Measured properties

- Na2C2 (I41/acd, 32 atoms per cell, 10 K, powder X-ray diffraction): unit cell volume (lab-measured) 576.1 Å³, or 18.00 Å³ per atom